EAM (force field) predicts that CoPt3Ni4 [Imm2] (+1% biaxial strain in the (100) plane) has a volume of 12.1 Å³ per atom.
Measurements on CaCuF4 (I4/mcm) find a volume of 12.43 Å³/atom (diffraction). r2SCAN meta-GGA gives CaCuF4 [Pnc2] a volume of 12.5 Å³ per atom.
HSE06 hybrid DFT predicts that NaAgHgBr4 [Imma] has a computed band gap of 1.96 eV.
r2SCAN meta-GGA gives a neutral Mn vacancy in La2CuMnSe5 [Cmc21] (Mn-rich) a formation energy of 2.66 eV.
r2SCAN meta-GGA predicts that BiP₅ [P2₁/m, #11] has a shear modulus of 32 GPa and a Young's modulus of 77 GPa.
r2SCAN meta-GGA gives Hg₂Rb₃Cl₂F₅ [I4/mmm, #139] a computed band gap of 1.95 eV.
r2SCAN+SOC gives n-type carriers in AsTeS₂ [P1, #1] (remark: The undoped crystal's own electrons and holes change the coefficient by 10 μV/K or more up to 10¹⁸ per cm³ at 900 K, and the second set's often at heavier doping and lower temperature too. Those values hang on the gap, and on giving electrons and holes the same relaxation time. r2SCAN usually makes a gap too narrow. HSE06 gives these bands a gap of 1.45 eV) a Seebeck coefficient at 600 K (doping 1e+18 per cm³) of -578 μV/K, a Seebeck coefficient at 600 K (doping 1e+19 per cm³) of -380 μV/K, a Seebeck coefficient at 600 K (doping 1e+20 per cm³) of -191 μV/K and a Seebeck coefficient at 600 K (doping 1e+21 per cm³) of -52 μV/K.
r2SCAN+rVV10 predicts that MgCaCs₂P₂ [P-4m2, #115] has an energy above hull of 22 meV/atom, a cohesive energy of 3.00 eV/atom and a density of 3.49 g/cm³.
r2SCAN meta-GGA predicts that Ni2PtIn [I-4m2] has a formation energy of -0.20 eV per atom.
r2SCAN with HSE06 band edges predicts that a Cd substitutional on C (CdC) in 4H-carborundum (site 2b at 1/3 2/3 0.44) (remark: further charges may be stable) has a unpaired electrons (charge +4) of 0.00, a unpaired electrons (charge +3) of 1 and a unpaired electrons (charge -1) of 1.
r2SCAN+rVV10 predicts that monolayer GaTe on Os(0001) has a unrelaxed work of separation of 1.237 J/m², a spacing of 2.528 Å, a work function of the contact of 5.497 eV and a change of vacuum level on adding the sheet of -1.177 eV.
r2SCAN+U gives RhPtNiO₆ [P-31c, #163] a resistivity times mean free path along worst axis of 48.7 ×10⁻¹⁶ Ω m² and a spin polarisation of current of -100 %.
r2SCAN meta-GGA predicts that the O-Ge pair (ON–GeSi) in β-trisilicon tetranitride [P6₃/m, #176] (remark: the host may rearrange around Ge_Si–O_N(-3); some electrons of Ge_Si–O_N(-3) may be the host's own) has a transition level above valence band (-1/-3) of 5.01 eV.
r2SCAN+rVV10 gives LaSb2 [Cmce] a wavelength (dip in reflectance) of 530 nm and a reflectance (dip in reflectance) of 38 %.
r2SCAN meta-GGA predicts that LaPt3Ge2 [P63/mmc] has a colour CIELAB (L*) of 76, a colour CIELAB (a*) of 0.00, a colour CIELAB (b*) of 7 and a colour CIELAB (C*) of 7.
r2SCAN with HSE06 band edges predicts that Cd on Rb's site in Rb2Cd(SeO3)2 [R-3m] has a unpaired electrons (charge +1) of 0.00, a unpaired electrons (charge 0) of 1 and a unpaired electrons (charge -1) of 0.00.
r2SCAN meta-GGA predicts that InFeRuNb [F-43m, #216] (-1.5% biaxial strain in the (001) plane) has a density of 10.18 g/cm³, a mean distance to the nearest neighbour of 2.684 Å, a shortest distance from In to its first shell of neighbours of 2.684 Å, a longest distance from In to its first shell of neighbours of 2.684 Å and a strain normal to the (001) plane of 1.386 %.
r2SCAN meta-GGA gives Pt₄La₂GeAs₃ [P-4m2, #115] a permittivity at 633 nm (ε1) of 5.0 and a permittivity at 633 nm (ε2) of 16.
PET-OMat-S (machine-learned potential) gives Al₂RhNi [P4/mmm, #123] a volume of 12.9 Å³ per atom.
r2SCAN meta-GGA predicts that MoTi₄N₄ [I4/m, #87] has a bulk modulus of 274 GPa.
r2SCAN and r2SCAN+rVV10 gives SnKAs [P6₃mc, #186] a largest Pockels coefficient of 5.97 pm/V, a largest n3r of 92.5 pm/V and a largest n3r over the permittivity along the field of 10.6 pm/V.
In the lab, RuAl (Pm-3m) shows a shear modulus of 106 GPa (polycrystal, experimental column of Table 8), a Young's modulus of 267 GPa (B2) and a Poisson's ratio of 0.28 (polycrystal, experimental column of Table 8). r2SCAN+D3 predicts that B2 ruthenium monoaluminide [Pm-3m, #221] has an isotropic shear modulus of 121 GPa, an isotropic Young's modulus of 309 GPa, an isotropic Poisson's ratio of 0.276, an elastic constant C11 of 359 GPa, an elastic constant C12 of 165 GPa and an elastic constant C13 of 165 GPa.
HSE06+SOC predicts that n-type carriers in wurtzite-derived Mg₂SbN₃ [Cmc2₁, #36] has a highest power factor over relaxation time (300 K) of 2.0 ×10¹⁰ W/(m K² s), a highest power factor over relaxation time (600 K) of 5.5 ×10¹⁰ W/(m K² s) and a highest power factor over relaxation time (900 K) of 9.9 ×10¹⁰ W/(m K² s).
r2SCAN meta-GGA predicts that Au₃La [Fm-3m, #225] has a mean Bader basin volume (La) of 19.6 Å³ and a mean Bader basin volume (Au) of 23.3 Å³.